DFT results

| compound | space group | case | method | remark | result | lab value |
|---|---|---|---|---|---|---|
| Cu3Au-type PdCu$_3$ | - | biaxial ε$_∥$ = +0.8%, (001) plane | MEAM (force field) | - | E$_{strain}$ 0.613 meV/atom; mean in-plane normal stress in the tension-positive convention 1.002 GPa | - |
| CoO | P6$_3$/mmc | - | r2SCAN+U | - | degree of spin polarisation of a current flowing in the best direction 0.0 %; maximum altermagnetic spin splitting 0.00 eV; average altermagnetic (AM) splitting of opposite-spin bands 0.000 eV | - |
| ThFe$_3$Co$_2$ | P6/mmm | double counting: fixed, kelvin: 600 | PBEsol+DMFT at 600 K with a fixed double counting, paramagnetic | - | E$_g$ (DMFT, paramagnetic) 0.0 eV; m*/m$_{DFT}$ from DMFT 3.4; DMFT electronic specific heat coefficient per formula unit 136.7 mJ/(mol K²); largest long-lived local moment along one axis in paramagnetic DMFT 1.8 Bohr magnetons; maximum DMFT instantaneous local moment √⟨m_z²⟩ 2.35 Bohr magnetons | - |
| rutile GeO$_2$ | - | - | GW (G0W0@PBE) | - | calculated band gap 3.63 eV | band gap = 4.68 eV (rutile, 10 K, optical absorption) |
| SrHfSiO$_5$ | C2/c | - | r2SCAN | - | D$_{calc}$ 5.81 g cm⁻³; energy relative to the most stable decomposition products 8 meV/atom; cohesive energy 6.84 eV/atom | - |
| 2H-SiC | P6$_3$mc | shear strain of +2.25% between the [0001] and [11-20] directions | PBEsol | without LO-TO splitting | highest Γ-point phonon frequency 827 cm⁻¹ | unstrained SiC (3-layer polytype, F-43m): highest zone-centre phonon = 795 cm⁻¹ (Raman) |
| cubic ZnTe | - | +1% biaxial (111) strain at constant perpendicular cell length | HSE06@PBE | - | calculated E$_g$^dir 2.056 eV | unstrained ZnTe (F-43m): band gap = 2.3 eV (bulk) |
| Y$_2$CF$_2$ | P-3m1 | - | r2SCAN+D4 | - | D$_{calc}$ 5.18 g cm⁻³; energy relative to the most stable decomposition products -108 meV/atom | - |